Calculated properties

PBE predicts that cubic LaIr2 (Fd-3m) has a V/N of 19.3 Å³ per atom. Measurements on it find a volume of 18.92 Å³/atom (diffraction).
PET-OMAD-S (machine-learned potential) predicts that LiAlTe2 (I-42d) has a stiffness matrix element C44 of 16.79 GPa, a VRH Poisson's ratio of 0.330, an aggregate compressional wave velocity VP of 3.269 km/s, a speed of sound (shear waves, polycrystal) of 1.646 km/s and a θD^el of 178.0 K.
r2SCAN predicts that hexagonal CaZnOSe (P6_3mc) has a magnetic moment per atom of 0.00 μ_B/atom.
PBE gives orthorhombic samarium nickelate a ΔEf of -2.13 eV atom⁻¹.
HSE06+D3 predicts that cubic perovskite rubidium germanium bromide has a calculated smallest direct gap of 0.69 eV, a calculated density of 4.11 g cm⁻³ and a formation energy with respect to competing phases of 23 meV per atom.
PBE predicts that rhombohedral TiSiC2 (R3m) has a V/N of 11.8 Å³ per atom.
r2SCAN+rVV10 gives trigonal K3H (P-3m1) a V/N of 45.3 Å³ per atom.
r2SCAN+U gives hureaulite (Mn5(HPO4)2(PO4)2·4H2O) (remark: the magnetic order is undecided) a magnetic moment per atom of 0.13 μ_B/atom.
r2SCAN+U gives La2MgMoO6 (P-1) an incompressibility of 152 GPa.
r2SCAN+rVV10 predicts that InBi (P4/nmm) has a magnetic moment per atom of 0.00 μ_B/atom.
r2SCAN+D4 predicts that orthorhombic germanium monoselenide (Cmc2_1) has an E_exf per unit area of 25.2 meV/Å².
PBEsol predicts that tetragonal NaZnAs (P4/nmm) (in the unit cell of NaZnSb) has an average nearest-neighbor distance of 2.857 Å and a ⟨dNN⟩ (As site, 4-fold coordination) of 2.647 Å.
r2SCAN+rVV10 predicts that trigonal Zn3PI3 (P3_1) has a calculated density of 4.92 g cm⁻³, a formation energy with respect to competing phases of 8 meV per atom and a cohesive energy Ec of 2.38 eV atom⁻¹. Measurements on Zn3PI3 (disordered defect zincblende, F-43m) find a density of 4.87 g/cm³.
PBE gives orthorhombic Nb7Mn3Si8 (Cmmm) a maximum local spin moment of 2.680 μB.
r2SCAN predicts that trigonal gadolinium titanium tantalate (P312) has an incompressibility of 164 GPa.
evGW0 from r2SCAN predicts that InTiTaO6 (P42) has a minimum direct band gap (evGW0) of 4.44 eV.
r2SCAN gives BiUTaO6 (Pc) a calculated density of 9.87 g cm⁻³, a formation energy with respect to competing phases of 65 meV per atom and a cohesive energy Ec of 6.43 eV atom⁻¹.
r2SCAN gives Gd2MnFeC4 (Amm2) a site magnetic moment (max.) of 7.01 μB, a magnetisation μ0M of 1.10 T, a magnitude of the spin polarisation P at the Fermi energy of 23 % and an energy by which FM order is favored over the best competing order of -31 meV per magnetic atom.
PBEsol predicts that In3Ga2Al3P7N (Cm) has an average nearest-neighbor distance around P (CN = 4) of 2.419 Å and an average nearest-neighbor distance around N (CN = 4) of 2.142 Å.
r2SCAN+U gives cubic NaAg2FeF6 (Fm-3m) a calculated density of 5.10 g cm⁻³ and a formation energy with respect to competing phases of 61 meV per atom.
PET-OMAD, quasi-harmonic to first order (on a structure that the potential relaxed and DFT didn't) gives cubic Nb6SnSb (Pm-3) an average linear thermal expansion coefficient at 300 K (machine-learning potential) of 8.5 10⁻⁶/K, an average linear CTE (300–1000 K, MLIP) of 8.8 10⁻⁶/K, an average Grüneisen parameter at 300 K from a machine-learning potential of 1.86, a lattice thermal expansion coefficient (1/a)(da/dT) at 300 K with an ML potential of 8.5 10⁻⁶/K, a linear thermal expansion coefficient along the b axis at 300 K from a machine-learned potential of 8.5 10⁻⁶/K and an axial thermal expansivity (1/c)(dc/dT) at 300 K from an ML potential of 8.5 10⁻⁶/K.
r2SCAN gives B2 PdCu (Pm-3m) (-1% uniaxial strain along [110]) a V/N of 13.2 Å³ per atom. In the lab, unstrained PdCu (Pm-3m) shows a volume of 13.34 Å³/atom (diffraction).
r2SCAN predicts that tetragonal YbRhIn5 (P4/mmm) has a r2SCAN plasma frequency of 4.47 eV, a r2SCAN resistivity of a square wire of width 8 nm at 300 K of 26.4 uOhm cm, an electrical resistivity due to phonon scattering at 77 K, calculated with Ziman's formula and the r2SCAN functional of 2.62 uOhm cm, a r2SCAN phonon-limited TCR at 300 K of 0.35 % per K, a Drude momentum relaxation time at T = 300 K calculated with r²SCAN of 18.8 fs and an electrical resistivity anisotropy ratio (max/min) of 1.42.
r2SCAN+rVV10 gives tetragonal ThCo2Si2 (I4/mmm) a site magnetic moment (max.) of 0.81 μB, a magnetisation μ0M of 0.21 T, a magnitude of the spin polarisation P at the Fermi energy of 13 % and an energy by which FM order is favored over the best competing order of 7 meV per magnetic atom.